SmB3O6 (C2/c, 40 atoms per cell, diffraction) was studied experimentally, and its unit cell volume equals 400 Å³.
Sr3CaRu2O9 (P21/c, 60 atoms per cell, diffraction) was studied experimentally, and its unit cell volume equals 788.4 Å³.
Mg2Sn (antifluorite, Fm-3m, Z = 4) was studied experimentally, and its unit cell volume equals 309.2 Å³.
As measured, Ag3Sb (Pmm2, Z = 1, diffraction) is found to have a unit cell volume of 75.3 Å³.
As measured, TiZn3 (L1_2, Pm-3m, Z = 1) is found to have a unit cell volume of 61.17 Å³.
Pr7Ni2Si5 (orthorhombic Pnma, Pnma, 56 atoms per cell, powder XRD) was studied experimentally, and its unit cell volume equals 1388 Å³.
As measured, Y2O2Bi (ThCr2Si2 type, I4/mmm, Z = 2, polycrystal, post-oxidized with Y2O3, excess O incorporated, powder XRD Rietveld) is found to have a unit cell volume of 199 Å³.
As measured, VS (NiAs type, P63/mmc, Z = 2, 298 K) is found to have a unit cell volume of 55.89 Å³.